Calculated properties

Within hybrid DFT (HSE06), the Zn 2p3/2 XPS peak of clinopyroxene zinc metasilicate is found to have a binding energy with respect to the top of the valence band of 1016.28 eV.

Within r2SCAN+rVV10, amorphous La80Ti20 oxide (remark: a learned potential made the glass) is found to have an average Born effective charge of La of 4.13 e, an average Born effective charge of O of -2.59 e and an average Born effective charge of Ti of 4.18 e.

Within r2SCAN+rVV10, Pd₂Br₆Cl (C2/c) is found to have a 4d orbital population per Pd atom (occupied states) of 8.7, a centre of gravity of the occupied Pd 4d states with respect to the top of the valence band of -3.46 eV, a 4p orbital population per Br atom (occupied states) of 5.2, a centre of gravity of the occupied Br 4p states with respect to the top of the valence band of -3.03 eV, a 3p orbital population per Cl atom (occupied states) of 5.3 and a centre of gravity of the occupied Cl 3p states with respect to the top of the valence band of -2.39 eV.

Within DFT (r2SCAN), Sn₂Pd₂Mg₂Ca (R3̄m) is found to have a N_3d(EF) of Ca in states/(eV·Ca atom) of 0.28, a N_4d(EF) of Pd in states/(eV·Pd atom) of 0.33, a N_5s(EF) of Sn in states/(eV·Sn atom) of 0.026 and a N_5p(EF) of Sn in states/(eV·Sn atom) of 0.88.

Within HISS, zirconium dodecaboride (ZrB₁₂) (Fm3̄m) is found to have an average volume per atom of 7.6 Å3/atom. Experimentally, it has a volume of 7.82 Å³/atom (293 K, diffraction).

Within hybrid DFT (HSE06), In₂Mg₂Sr (I4/mmm) is found to have a lowest q = 0 optical phonon frequency ν_opt (minus sign if imaginary) of 53.51 cm⁻¹.

Within DFT (r2SCAN), A15 AlMo₃ (Pm3̄n) is found to have an energy liberated by reaction with solid Al of 0.44 eV per Al atom and a first-step aluminum uptake by weight of starting material of 60.0 %.

P-gold(I) bromide (calculated at 300 K) was studied in r2SCAN+rVV10, where its phonon frequency below which 50% of the heat is carried equals 36 cm⁻¹ and its phonon frequency below which 90% of the heat is carried equals 165 cm⁻¹.

Within r2SCAN+D3(BJ), ZrHf₂TeS₄Se (Cm) is found to have an average volume per atom of 24.8 Å3/atom.

VNbBr₆ (Fm3̄m) (at 3 GPa) was studied in DFT-PBEsol, where its DOS within ~0.2 eV of EF equals 0.624 states/eV per atom, its spin polarization around the Fermi energy equals -20.08 % and its largest local spin magnetic moment μ_spin equals 2.140 μB.

Within r2SCAN+U, Au₃FeO₆ (C2/m) is found to have a single-crystal elastic constant C44 of 6.4 GPa, a single-crystal elastic constant C55 of 120 GPa, a single-crystal elastic constant C66 of 65.2 GPa, a single-crystal elastic constant C15 of 70.8 GPa, a single-crystal elastic constant C25 of -7.3 GPa and a single-crystal elastic constant C35 of 51.2 GPa.

Within r2SCAN with HSE06 band edges, Cu vacancy in Cu2MgO4 (I41/a) (remark: further charges may be stable) is found to have a ZPL position for hole capture by a center of charge +1 of 1.27 eV.

N on S's site in Cu2ZnSiS4 (Pc) (site 2a at 0.16 0.17 0.5) was studied in r2SCAN with HSE06 band edges (remark: further charges may be stable), where its full width at half maximum of the emission band at room temperature for electron capture at charge 0 equals 0.25 eV.

hafnium digermanide (HfGe₂) (Fddd) (at the lattice parameters of TiGe₂) was studied in DFT-PBEsol, where its DOS within ~0.2 eV of EF equals 0.284 states/eV per atom, its direction-averaged ωp equals 5.963 eV and its product of resistivity and electron mean free path, averaged over directions equals 12.50 10⁻¹⁶ Ω m².

AgLi₃Cl₄ (R3m) (biaxially strained by +1% in the (0001) plane) was studied in DFT (r2SCAN), where its lowest q = 0 optical phonon frequency ν_opt (minus sign if imaginary) equals 21.79 cm⁻¹, its average electronic part of the relative permittivity equals 2.653, its isotropically averaged refractive index n(λ → ∞) equals 1.629 and its signed birefringence (nε − nω) equals 0.000.

Within r2SCAN+rVV10, NBrCl (P1̄) is found to have an electron effective mass m* of 1.50 mₑ.

WV₁₂Ge₃ (Pmmm) was studied in DFT (r2SCAN), where its mean V Bader volume equals 11.6 Å^3, its mean W Bader volume equals 21.3 Å^3 and its mean Ge Bader volume equals 18.4 Å^3.

CuPaGeO (P4/nmm) was studied in DFT (r2SCAN), where its imaginary part of the dielectric constant due to interband transitions at 0.5 eV equals 20, its imaginary part of the dielectric constant due to interband transitions at 0.75 eV equals 28, its imaginary part of the dielectric constant due to interband transitions at 1 eV equals 46, its imaginary part of the dielectric constant due to interband transitions at 1.25 eV equals 38, its imaginary part of the dielectric constant due to interband transitions at 1.5 eV equals 37 and its imaginary part of the dielectric constant due to interband transitions at 2 eV equals 15.

The (0001) surface of ZrYB₄ (P6/mmm) was studied in DFT (r2SCAN), where its vacuum work function equals 3.12 eV.

Within DFT (r2SCAN), Ga₄RhCoY₂ (Amm2) is found to have a N_4d(EF) of Y in states/(eV·Y atom) of 0.74, a N_3d(EF) of Co in states/(eV·Co atom) of 1.24, a N_4d(EF) of Rh in states/(eV·Rh atom) of 0.44, a N_4s(EF) of Ga in states/(eV·Ga atom) of 0.044 and a N_4p(EF) of Ga in states/(eV·Ga atom) of 0.38.

Al₂GaLa₈ (C2/m) was studied in DFT (r2SCAN), where its single-crystal elastic constant C44 equals 27.9 GPa, its single-crystal elastic constant C55 equals 7.9 GPa, its single-crystal elastic constant C66 equals 17.6 GPa, its single-crystal elastic constant C15 equals -2.1 GPa, its single-crystal elastic constant C25 equals 0.5 GPa and its single-crystal elastic constant C35 equals 3.8 GPa.

Within DFT (r2SCAN), alpha-cristobalite beryllium fluoride is found to have a first-order pressure coefficient of the electronic gap of 305 meV/GPa, a computed hydrostatic deformation potential of the gap (dE_g/dlnV) of -2.92 eV, a computed rate of change of the minimum vertical gap with the natural logarithm of volume of -2.92 eV and a bulk modulus of elasticity of 9.6 GPa. Measurements on BeF2 (amorphous) find a bulk modulus of 19 GPa (adiabatic).

TcK₆P₄ (P6₃mc) was studied in r2SCAN+rVV10, where its 3p orbital population per K atom (occupied states) equals 6.0, its centroid of the occupied K 3p PDOS (EF = 0) equals -15.10 eV, its 4d orbital population per Tc atom (occupied states) equals 6.0, its centroid of the occupied Tc 4d PDOS (EF = 0) equals -3.52 eV, its 3p orbital population per P atom (occupied states) equals 4.2 and its centroid of the occupied P 3p PDOS (EF = 0) equals -2.20 eV.

Cd₆Sn₂Se₆TeS (Imm2) was studied in DFT (r2SCAN), where its DOS within ~0.4 eV of EF equals 0.132 states/eV per atom.